Crystal, Space group, Case, expt., Theory, Remark, Result
Rb2PtAs2, Cmcm, -, -, r²SCAN, -, density 5.54 g/cc; cohesive energy per atom 3.20 eV atom⁻¹
TiCd, P4/nmm, (001) plane strained biaxially by +3%, -, vdW-DF-C09, -, density of states within about 0.2 eV of the Fermi energy 0.776 states/eV per atom; mean carrier speed at the Fermi energy 3.034 10⁵ m/s; mean in-plane stress σ_∥ (positive = tensile) 3.274 GPa
NbTiCN, P3m1, -, -, r²SCAN, -, "single-crystal elastic constant C13 166.8 GPa; single-crystal elastic constant C33 612.5 GPa; single-crystal elastic constant C44 133.4 GPa; direction-averaged Drude plasma frequency 4.021 eV; ħω_p,ab 4.050 eV; Drude plasma energy ħω_p along the c axis 3.962 eV"
Mg3Pd4Au3Sn2, P-3m1, -, -, r²SCAN, -, net spin moment 0.00 μB/atom
HfSnS2Se2, P3m1, "-4.5% (0001) biaxial strain, out-of-plane dimension fixed", -, GGA-PBEsol, doubtful: the gap is so narrow that the bands may be crossed or inverted, calculated band-gap energy 0.05 eV
Li3Tl2, R-3m, -, -, r²SCAN, -, density 7.26 g/cc; formation energy ΔE_cp relative to the most competing phases -3 meV atom⁻¹; cohesive energy per atom 2.05 eV atom⁻¹; density of states at the Fermi energy 0.22 per eV per atom
Sr3Ga3SiGe2H3, R3, -, -, GGA-PBEsol, -, calculated band-gap energy 0.33 eV
Rb3IrO4, Pmn21, -, -, GGA-PBE, -, maximum on-site magnetic moment 0.65 Bohr magnetons; saturation magnetization 0.00 T; energy gain of the FM state over the most stable alternative spin configuration -3 meV per magnetic atom
half-Heusler YNiSb, -, -, -, "r²SCAN+rVV10, averaged at 300 K", -, average hole effective mass 0.32 mₑ
YBO3, R-3c, -, -, r²SCAN+U, -, net spin moment 0.00 μB/atom
Li2Pd2Al, R-3m, -, -, r²SCAN, -, "integrated solar absorptance A_sol of an optically flat surface 29 %; plasmonic quality factor −ε_1/ε_2 at 350 nm 0.51; reflectance R at λ = 350 nm 47 %; T_vis (daylight, 10 nm thick film) 36 %; reflectance difference between polarizations at 350 nm 3 points; second-largest principal plasma energy ħω_p as a fraction of the largest 1"
YAcSe2, R3m, -, -, r²SCAN, -, density 7.01 g/cc; formation energy ΔE_cp relative to the most competing phases 36 meV atom⁻¹; cohesive energy per atom 5.21 eV atom⁻¹; density of states at the Fermi energy 0.28 per eV per atom
FeV2SbO8, P1, -, -, r²SCAN+U, -, density 5.44 g/cc; formation energy ΔE_cp relative to the most competing phases 20 meV atom⁻¹
NbSbO4, P-1, -, -, r²SCAN, -, net spin moment 0.00 μB/atom
LiCaP, P63/mmc, -, -, LAK, -, formation energy ΔE_cp relative to the most competing phases 21 meV atom⁻¹
CuNi3Sn2S8, Imm2, -, -, r²SCAN, -, atomic volume 18.2 Å3/atom
HgSi2S5, I-4, -, -, GGA-PBE, -, net spin moment 0.00 μB/atom
Tl2Ba4Cu2O9, Pmmm, -, -, r²SCAN, -, density 7.01 g/cc; cohesive energy per atom 4.49 eV atom⁻¹
perovskite CaMoO3, -, -, "density = 5.171 g/cm³ (perovskite type, X-ray cell volume)", r²SCAN, -, density 5.16 g/cc; formation energy ΔE_cp relative to the most competing phases 35 meV atom⁻¹; cohesive energy per atom 5.86 eV atom⁻¹; density of states at the Fermi energy 0.26 per eV per atom
Ti2O3F2·4H2O, C2/m, -, -, r²SCAN+rVV10, -, calculated direct band gap 3.29 eV
B2 AuZn, Pm-3m, -, formation enthalpy = -46.1 kJ/mol (298 K), r²SCAN, -, ΔH_f -0.22 eV atom⁻¹
RbGeH3, R3m, -, -, r²SCAN, -, density 2.54 g/cc; formation energy ΔE_cp relative to the most competing phases 24 meV atom⁻¹; cohesive energy per atom 2.50 eV atom⁻¹
ThCr2Si2-type SrPd2Sb2, I4/mmm, -, -, r²SCAN, -, width of the energy window where the principal components of Re ε differ in sign 0.00 eV; C*_ab 3; CIELAB lightness 72; red–green coordinate a* 2; yellowness (b*) -1; minimum ħω_p over polarizations 4.63 eV
PbSrTi2O6, Fm-3m, -, -, MACE-MPA-0 (machine-learned potential), -, atomic volume 12.4 Å3/atom
Zr3SnO8, P2, -, -, r²SCAN, -, optical permittivity ε_opt 4.56; lowest zone-center optical phonon frequency 125 cm^-1; ω_max(Γ) with LO–TO splitting 768 cm^-1; mean infrared-active phonon frequency 217 cm^-1
MgCdZn4O6, P3m1, -, -, DFT-LDA, doubtful: the gap is so narrow that the bands may be inverted, hole effective mass m_h* harmonically averaged over directions 0.502 mₑ
PON, I212121, -, -, r²SCAN, -, density 2.72 g/cc; formation energy ΔE_cp relative to the most competing phases -56 meV atom⁻¹; cohesive energy per atom 4.96 eV atom⁻¹
NaTl2ScCl6, Fm-3m, -, -, HSE, -, calculated direct band gap 5.34 eV
2H-CdI2, -, -, "CdI2 (P63mc): smallest direct gap = 3.8 eV (at an unstated temperature, by optical reflectivity, on a single crystal)", HSE, -, calculated direct band gap 3.65 eV
MnFeSb, P63mc, -, -, r²SCAN, -, maximum on-site magnetic moment 3.73 Bohr magnetons; saturation magnetization 0.00 T; modulus of the electron spin polarization P(E_F) 0.0 %; energy gain of the FM state over the most stable alternative spin configuration -113 meV per magnetic atom
KLiSe, P4/nmm, -, volume = 24.62 Å³/atom (diffraction), GGA-PBEsol, -, atomic volume 23.8 Å3/atom
ScTaO4, I-4m2, -, -, GGA-PBE, doubtful: it includes the strain energy of another functional's geometry, ΔH_f -3.19 eV atom⁻¹